DFT results

At the r²SCAN level, CaFeRuSi2 (I-4m2) shows a magnetization M of 0.45 μB/atom.

At the r2SCAN+rVV10 level, Sn3TeSe3 (P21/m) shows an elastic tensor component C46 of 1.2 GPa.

At the PET-MAD-S 1.6 (machine-learned potential) level, Mg2Sn3S3Se2 (R-3m) shows a polycrystalline shear modulus in the Voigt-Reuss-Hill approximation of 31.61 GPa, a Hill Young's modulus E_H of 80.67 GPa, an elastic stiffness c11 of 93.96 GPa, an elastic stiffness c12 of 37.51 GPa, an elastic stiffness c13 of 44.51 GPa and an elastic stiffness c33 of 100.4 GPa.

According to r2SCAN+rVV10, RbMgAcBr6 (P-31c) has an energy above the hull (EAH) of 93 meV per atom, a crystal binding energy relative to isolated atoms of 3.71 eV/atom, a density of 3.99 g/cm³ and a DFT+SOC formation energy of -1.994 eV/atom.

According to r2SCAN+U, the (112) Ba3CrO5 surface (I4/mcm) (outermost layer half a plane of Ba, subsurface O, from the bulk band edges) has an E_vac − E_VBM of 1.87 eV.

At the r2SCAN+rVV10 level, HfS3 (P21/m) shows a highest phonon frequency ω_max of 540 1/cm, an average phonon frequency ⟨ω⟩ of 231 1/cm, a Debye temperature from the mean lattice vibrational frequency of 442 K, a width of the largest phonon bandgap of 171 1/cm, a zero-point energy of 42.9 meV per atom and a gravimetric heat capacity at constant volume (298 K) of 0.322 J/g·K.

At the r²SCAN level, Ba3Sc2IrO9 (P-3m1) (remark: the magnetic order is undecided) shows a magnetization M of 0.00 μB/atom.

At the r²SCAN level, Mo2Tc5Ge2 (I4/mmm) shows a density of 10.59 g/cm³, an energy above the lowest-energy combination of other phases of 45 meV per atom, a crystal binding energy relative to isolated atoms of 5.65 eV/atom and a density of states at the Fermi level of 0.59 per eV per atom.

According to r2SCAN with HSE06 band edges, a vacant oxygen site in double perovskite Sr2MgUO6 (Wyckoff site 4e at 0.18, 0.21, 0.46, growth conditions giving the lowest defect formation energy) (remark: further charges may be stable) has a formation energy in the +2 charge state with the Fermi level at the valence band maximum of -2.94 eV.

According to r2SCAN with HSE06 band edges, Zn on Ge's site in chalcopyrite ZnGeP2 (I-42d) has a (0/-1) acceptor level above the valence band of 0.13 eV, a (0/-1) acceptor level below the conduction band of 1.75 eV, a (-1/-2) double acceptor level above the valence band of 0.46 eV and a (-1/-2) double acceptor level below the conduction band of 1.43 eV.

According to LDA, a neutral Ag-on-Ti antisite (site 1 of 2) in Ti3AgS6 (P-31c) (40-atom cell) has an average DOS within approximately ±0.4 eV of the Fermi level of 0.452 states/eV per atom.

At the r2SCAN with HSE06 band edges level, C on O's site in yavapaiite-type BaGe(PO4)2 (C2/m) (site 8j at 0.02 0.25 0.32) (remark: further charges may be stable) shows a (+2/0) transition level above the valence band of 2.71 eV, a (+2/0) transition level below the conduction band of 3.83 eV, a (0/-1) acceptor level above the valence band of 3.59 eV, a (0/-1) acceptor level below the conduction band of 2.95 eV, a (-1/-2) double acceptor level above the valence band of 5.21 eV and a (-1/-2) double acceptor level below the conduction band of 1.32 eV.

At the r²SCAN level, A15 V3Pt (Pm-3n) shows an intraband plasma frequency of 2.67 eV, a r.m.s. Fermi speed of 1.89 ×10⁵ m/s and a figure of merit ρ_0λ of 14.3 ×10⁻¹⁶ Ω m².

At the r2SCAN+U level, La2ZnNiO6 (R-3) shows a √⟨u²⟩ per Cartesian component for La at 0 K of 0.034 angstrom, a √⟨u²⟩ per Cartesian component for Zn at 0 K of 0.038 angstrom, a √⟨u²⟩ per Cartesian component for Ni at 0 K of 0.032 angstrom and a √⟨u²⟩ per Cartesian component for O at 0 K of 0.059 angstrom.

According to r²SCAN, Cu3Al (Pmmn) has a Cu–Cu nearest-neighbor distance of 2.56 angstrom and a shortest Cu–Al bond length of 2.57 angstrom.

According to r²SCAN, Ru2Si3 (I4/mmm) has a directionally averaged resistivity–mean free path product of 13.07 10⁻¹⁶ Ω m², a ρλ figure of merit for basal-plane transport of 12.13 10⁻¹⁶ Ω m² and a ρλ along the c-axis of 15.46 10⁻¹⁶ Ω m².

At the r2SCAN+rVV10 level, hexagonal BeO(10-10) with a tetragonal ZrAl3(001) overlayer (remark: this method failed a lab check: work of separation) shows a W_sep of 0.788 J/m^2.

According to HSE, RbBS3 (P21/c) has a computed energy gap of 3.47 eV.

According to GGA-PBEsol, LiICl2 (R-3m) (remark: doubtful: it relaxed to a cell whose proportions differ from the given one's by over 8%) has an average volume per atom of 33.3 Å3/atom.

According to r²SCAN, BaSrP2O7 (Pnma) has a band gap pressure coefficient of 58.1 meV/GPa, a computed volume deformation potential of the band gap a_V of -3.56 eV, a computed a_V (lowest direct gap) of -3.56 eV and a bulk modulus under hydrostatic loading of 61.2 GPa.

At the r²SCAN level, Pt2Te (P63/mmc) shows a superconducting gap parameter Δ of 0.094 meV, a London penetration depth λ_L of 38 nm, a coherence length of 1200 nm, an electronic heat capacity coefficient renormalised by electron-phonon coupling of 5.1 mJ/(K² mol of formula units), a density of states at the Fermi level for both spins of 0.49 per eV per atom and a Drude plasma energy of 6.2 eV.

According to PET-MAD-S 1.6 (machine-learned potential), SrLi2SiTe4 (I222) has a polycrystalline shear modulus in the Voigt-Reuss-Hill approximation of 15.15 GPa, a Hill Young's modulus E_H of 38.81 GPa, a polycrystalline Poisson's ratio ν (Hill average) of 0.281, a polycrystalline longitudinal elastic wave velocity v_l of 3.340 km/s, a shear sound speed (polycrystalline) of 1.845 km/s and a Debye temperature Θ_D from the average sound velocity of 197.3 K.

According to r²SCAN, LaAsO (P21/m) has an elastic tensor component C46 of 1.7 GPa.

When C12N2Br2F8 (P21/c) is measured, the volume is 13.56 Å³/atom (100 K, diffraction). At the r2SCAN+rVV10 level, C12N2Br2F8 (P21/c) shows an average volume per atom of 13.0 Å3/atom.